According to a hybrid's calculation of manganese's light (HSE06 ΔSCF on r2SCAN+U's structure, scaled to measurement), grossular garnet Ca3Al2Si3O12 has an energy of Mn²⁺'s emission of 2.15 eV.

At the a hybrid's calculation of manganese's light (HSE06 ΔSCF on r2SCAN+U's structure, scaled to measurement) level, zinc hexafluorostannate (R-3) (ion: Mn2+) shows an energy of Mn²⁺'s emission of 2.35 eV.

At the a hybrid's calculation of manganese's light (HSE06 ΔSCF on r2SCAN+U's structure, scaled to measurement) level, Sr2ZnGe2O7 melilite shows an energy of Mn²⁺'s emission of 2.37 eV.

According to a hybrid's calculation of manganese's light (HSE06 ΔSCF on r2SCAN+U's structure, scaled to measurement), Ac2ZnGeO6 (Fm-3m) has an energy of Mn²⁺'s emission of 1.75 eV.

At the a hybrid's calculation of manganese's light (HSE06 ΔSCF on r2SCAN+U's structure, scaled to measurement) level, spinel cadmium aluminate shows an energy of Mn²⁺'s emission of 2.40 eV.